{"compound": "rhombohedral BaPtSn2", "space_group": "R-3m, No. 166", "method": "r²SCAN", "optical absorption per unit volume of a small spherical particle in water between 400 and 700 nm [μm²/μm³]": 17, "optical absorption per unit volume of a small spherical particle in water between 700 and 1350 nm [μm²/μm³]": 7.8}
{"compound": "orthorhombic La4Cu3Au", "space_group": "Pmm2, No. 25", "method": "r²SCAN", "⟨V_Bader⟩(La) [Å³]": 25.7, "⟨V_Bader⟩(Cu) [Å³]": 24.3, "⟨V_Bader⟩(Au) [Å³]": 30.8}
{"compound": "tetragonal MgBe4Se5", "space_group": "I-4, No. 82", "method": "evGW0 from r2SCAN", "minimum direct band gap (evGW0) [eV]": 5.00}
{"compound": "CuFeV4O12", "space_group": "C2", "method": "r2SCAN+U", "upper limit of the energy barrier to polarisation reversal [meV/atom]": 78.3}
{"compound": "monoclinic Sr4Te3Se", "space_group": "P2/c, No. 13", "system": "at 600 kelvin", "method": "r2SCAN+rVV10", "lattice thermal conductivity (κ_l) along [100] [W/mK]": 2.8, "lattice thermal conductivity along the b axis [W/mK]": 2.6, "κ_ph ∥ c [W/mK]": 2.7}
{"compound": "tetragonal Bi2O2Se(103) with a cubic ScPd3(110) overlayer", "method": "r2SCAN+rVV10", "shortest interatomic distance across the interface [Å]": 2.05}
{"compound": "AlZrN2", "space_group": "R-3m", "method": "r²SCAN", "volume per atom [Å³ per atom]": 10}
{"compound": "monoclinic TiSnO4", "space_group": "Cm, No. 8", "system": "vacant O site (Va_{O}), 2a site at x = 0.12, y = 0, z = 0.78, growth conditions giving the lowest defect formation energy", "method": "r2SCAN with HSE06 band edges", "remark": "further charges may be stable", "defect formation enthalpy with the Fermi energy at midgap [eV]": -0.33}
{"compound": "NiGaSi", "space_group": "P4/nmm", "method": "r²SCAN", "interband contribution to ε_2 at 3 eV": 24, "interband contribution to ε_2 at 5 eV": 9.5}
{"compound": "Cs2RbIrCl6", "space_group": "Fm-3m", "method": "r2SCAN+rVV10", "maximum phonon frequency [cm⁻¹]": 351, "average phonon frequency [cm⁻¹]": 137, "Debye temperature from the mean lattice vibrational frequency [K]": 264, "largest phonon band gap [cm⁻¹]": 137, "vibrational energy at 0 K [meV/atom]": 25.6, "constant-volume specific heat capacity at 298 K [J g⁻¹ K⁻¹]": 0.312}
{"compound": "tetragonal Cs4Hg3Cl10", "space_group": "I4/mmm, No. 139", "method": "r2SCAN+rVV10", "distance to the convex hull [meV/atom]": 1, "energy of cohesion [eV atom⁻¹]": 2.69, "D_calc [g/cc]": 4.67, "heat of formation with spin-orbit effects included [eV atom⁻¹]": -1.596}
{"compound": "B20 PdGa", "method": "HSE", "volume per atom [Å³ per atom]": 15, "experimental value": "volume 14.68 Å³/atom (295 K, diffraction)"}
{"compound": "sylvanite AgAuTe4", "method": "HSE06+SOC", "σ/τ (undoped, 300 K) [×10¹⁸ per Ω m s]": 0.43, "σ/τ (undoped, 600 K) [×10¹⁸ per Ω m s]": 2.1, "σ/τ (undoped, 900 K) [×10¹⁸ per Ω m s]": 5.3}
{"compound": "tetragonal Ir2WO6", "space_group": "P42/mnm, No. 136", "method": "r2SCAN+U with the gap of HSE06, with independent particles", "extinction coefficient k of the film at 365 nm": 1.49, "index of refraction of the film at 365 nm": 1.83}
{"compound": "orthorhombic manganese metastannate", "space_group": "Pnma, No. 62", "method": "r2SCAN+U", "Sn–O nearest-neighbor distance [Å]": 2.05, "Mn–O nearest-neighbor distance [Å]": 2.13}
{"compound": "trigonal Hf3TaSe8", "space_group": "P-3m1, No. 164", "system": "neutral vacant Hf site (Va_{Hf}) (site 2 of 2), 36-atom simulation cell, with respect to the elemental phases", "method": "HSE06+D3(BJ)", "remark": "doubtful: it includes the strain energy of another functional's geometry", "formation enthalpy [eV]": 9.2}
{"compound": "SrSn4Se6", "space_group": "P1", "method": "r2SCAN+rVV10", "elastic stiffness constant C44 [GPa]": 9.4, "elastic stiffness constant C55 [GPa]": 14.4, "elastic stiffness constant C66 [GPa]": 8.8, "elastic stiffness constant C14 [GPa]": -1.4, "elastic stiffness constant C15 [GPa]": 2.2, "elastic stiffness constant C16 [GPa]": -1.4}
{"compound": "orthorhombic ZrCrMn", "space_group": "Imma, No. 74", "method": "r²SCAN", "optical absorption per unit volume of a small spherical particle in water between 400 and 700 nm [μm²/μm³]": 13, "optical absorption per unit volume of a small spherical particle in water between 700 and 1350 nm [μm²/μm³]": 4.6}
{"compound": "monoclinic Li4(O2)3", "space_group": "Cc, No. 9", "method": "r²SCAN", "volume per atom [Å³ per atom]": 9}
{"compound": "monoclinic Fe4O(PO4)2", "space_group": "P21/c, No. 14", "method": "r2SCAN+U", "volume per atom [Å³ per atom]": 11, "experimental value": "volume 11.23 Å³/atom (diffraction)"}
{"compound": "TlSe-type thallium indium disulfide", "space_group": "I4/mcm, No. 140", "method": "r2SCAN+rVV10", "net spin moment [μB per atom]": 0.0}
{"compound": "Nb3Se3S", "space_group": "P63/m", "method": "r²SCAN", "interband contribution to ε_2 at 0.5 eV": 13, "interband contribution to ε_2 at 0.75 eV": 4.7, "interband contribution to ε_2 at 1 eV": 6.7, "interband contribution to ε_2 at 1.25 eV": 19, "interband contribution to ε_2 at 1.5 eV": 16, "interband contribution to ε_2 at 2 eV": 15}
{"compound": "trigonal La3Te2S", "space_group": "P-3m1, No. 164", "method": "r2SCAN+rVV10", "G [GPa]": 30.7, "Young's modulus E [GPa]": 80.0, "Poisson's ratio": 0.30, "D_calc [g/cc]": 6.34, "bulk modulus −V(∂P/∂V) [GPa]": 67.4, "universal elastic anisotropy (A_U)": 3.8}
{"compound": "rhombohedral Sc12Ni6Bi", "space_group": "R-3, No. 148", "method": "r²SCAN", "bandwidth of hyperbolic dispersion [eV]": 0.00, "CIE 1976 a,b chroma": 5, "CIELAB lightness": 78, "color coordinate a*": -3, "b* value": 4, "lowest principal plasma energy [eV]": 1.39}
{"compound": "rhombohedral YScN2", "space_group": "R-3m, No. 166", "method": "r²SCAN", "lattice vibrational free energy at 50 K [meV/atom]": 61, "lattice vibrational free energy at 100 K [meV/atom]": 60, "lattice vibrational free energy at 200 K [meV/atom]": 53, "lattice vibrational free energy at 298 K [meV/atom]": 37, "lattice vibrational free energy at 600 K [meV/atom]": -47, "lattice vibrational free energy at 1000 K [meV/atom]": -216}
{"compound": "CaScB4", "space_group": "P6/mmm", "method": "r²SCAN", "real relative permittivity (n² − k²) at 633 nm": 4.4, "dielectric loss factor ε″ at 633 nm wavelength": 7.4}
{"compound": "PbF2", "space_group": "Fm-3m", "method": "revPBE+D3", "computed E_g^dir [eV]": 4.66, "experimental value": "band gap 5.84 eV (298 K, reflectance)"}
{"compound": "MgAg2ZnAl", "space_group": "P3m1", "method": "r²SCAN", "DOS at the Fermi level [per eV per atom]": 0.25}
{"compound": "Y3Sc2Ag3", "space_group": "Immm", "method": "r²SCAN", "energy width ΔE of the hyperbolic window [eV]": 0.00, "mean imaginary part of the interband dielectric function from 800 to 2500 nm": 36}
{"compound": "orthorhombic KLi2As", "space_group": "Pmmn, No. 59", "method": "r²SCAN", "one-dimensional rms displacement of K atoms at 0 K [Å]": 0.071, "one-dimensional rms displacement of Li atoms at 0 K [Å]": 0.092, "one-dimensional rms displacement of As atoms at 0 K [Å]": 0.049}
{"compound": "tetragonal LiBaNpF8", "space_group": "I-4, No. 82", "method": "r²SCAN", "spontaneous magnetization [T]": 0.13}
{"compound": "orthorhombic K3CuO2", "space_group": "Pnnm, No. 58", "method": "r2SCAN+U", "computed E_g^dir [eV]": 2.26}